According to HSE06 hybrid DFT, Zr2CO [R-3m] (-0.5% uniaxial strain along [0001]) has a volume of 12 Å³ per atom.
At the DFT (PBEsol) level, B33 NiTi (-1.5% biaxial strain in the (001) plane) shows a volume of 13 Å³ per atom. Experimentally, unstrained NiTi (P21/m) has a volume of 13.70 Å³/atom (diffraction).
At the MACE-MPA-0 (machine-learned potential) level, the titanium vanadium sulfide TiVS4 [I41md] shows a volume of 18 Å³ per atom.
According to DFT (PBEsol), monoclinic Ba2BiTaO6 (+2% biaxial strain in the (100) plane) has a volume of 16 Å³ per atom.
At the r2SCAN meta-GGA level, PrCu2Ga3 intermetallic [P6/mmm] shows a volume of 17 Å³ per atom.
At the r2SCAN+rVV10 level, K3PaZr2Te6 [C2/m] shows a volume of 32 Å³ per atom.
At the DFT (PBEsol) level, lawrencite (FeCl2) shows a volume of 21 Å³ per atom. In experiments on FeCl2 (R-3m), the volume is 21.91 Å³/atom (diffraction).
At the MEAM (force field) level, rock-salt TiC [Fm-3m] (+2% uniaxial strain along [111]) shows a volume of 11 Å³ per atom. As measured, unstrained TiC (Fm-3m) has a volume of 10.13 Å³/atom (diffraction).
According to r2SCAN meta-GGA, BaAu4Al4 intermetallic [I4/m] has a volume of 21 Å³ per atom.
At the SevenNet-l3i5 (machine-learned potential) level, Sr3Y2Ag2O5Se2 [I4/mmm] shows a volume of 19 Å³ per atom.
According to DFT (PBEsol), Sn4C2TeSe [P-6m2] has a volume of 20 Å³ per atom.
According to PET-MAD-S 1.6 (machine-learned potential), Ag2VPO6 [C2/m] (+2% biaxial strain in the (100) plane) has a volume of 13 Å³ per atom. In experiments on unstrained Ag2VPO6 (C2/m), the volume is 12.33 Å³/atom (diffraction).
At the r2SCAN meta-GGA level, In3Ga11 intermetallic [Immm] shows a volume of 20 Å³ per atom.
At the r2SCAN meta-GGA level, the copper nickel sulfide CuNiS4 [P21/c] shows a volume of 16 Å³ per atom.
At the r2SCAN meta-GGA level, BaAg2Au4 intermetallic [I4/mmm] shows a volume of 21 Å³ per atom.
According to r2SCAN meta-GGA, BaAuZn [Immm] has a volume of 28 Å³ per atom.
According to r2SCAN+rVV10, Cu2CdSiTeSe3 [Cm] has a volume of 23 Å³ per atom.
According to r2SCAN+rVV10, Ruddlesden–Popper Cs3Cd2Cl7 has a volume of 31 Å³ per atom.
At the r2SCAN meta-GGA level, Sr3CaO4 [Pm-3m] shows a volume of 17 Å³ per atom.
At the r2SCAN meta-GGA level, the barium nickel arsenide BaNi6As2 [P4/mmm] shows a volume of 16 Å³ per atom.
According to DFT (PBEsol), the strontium tin oxide Sr3Sn2O7 [Cmmm] has a volume of 14 Å³ per atom. As measured, Sr3Sn2O7 (Cmcm) has a volume of 14.12 Å³/atom (diffraction).
According to DFT-LDA, CdSb-type ZnAs has a volume of 18 Å³ per atom. Experiment gives it a volume of 19.46 Å³/atom (100 K, diffraction).
At the r2SCAN meta-GGA level, the lanthanum tantalum niobium nitride LaTa2NbN6 [I-4m2] shows a volume of 14 Å³ per atom.
According to mBEEF, Ni3Cu intermetallic [P4/mmm] has a volume of 11 Å³ per atom.
At the r2SCAN meta-GGA level, the zirconium indium nitride Zr2InN [P63/mmc] (-0.75% uniaxial strain along [0001]) shows a volume of 17 Å³ per atom.
According to r2SCAN meta-GGA, the strontium zinc oxide SrZnO2 [R-3m] has a volume of 19 Å³ per atom. In the lab, SrZnO2 (Pnma) shows a volume of 13.90 Å³/atom (diffraction).
According to r2SCAN meta-GGA, the zirconium tantalum carbide ZrTa7C4 [P3m1] has a volume of 14 Å³ per atom.
At the r2SCAN meta-GGA level, SrIr2Al3 intermetallic [Cmcm] shows a volume of 19 Å³ per atom.
According to DFT-LDA, Ge [P42/mnm] has a volume of 25 Å³ per atom. In experiments on Ge (Fd-3m), the volume is 22.64 Å³/atom (298 K, diffraction).
At the DFT (PBEsol) level, AlBN2 [P-4m2] (at 5 GPa) shows a volume of 8 Å³ per atom.
At the DFT (PBEsol) level, HfNbAl4 intermetallic [F-43m] shows a volume of 16 Å³ per atom.
At the DFT (PBEsol) level, ZrGeW2Si2 [Amm2] shows a volume of 15 Å³ per atom.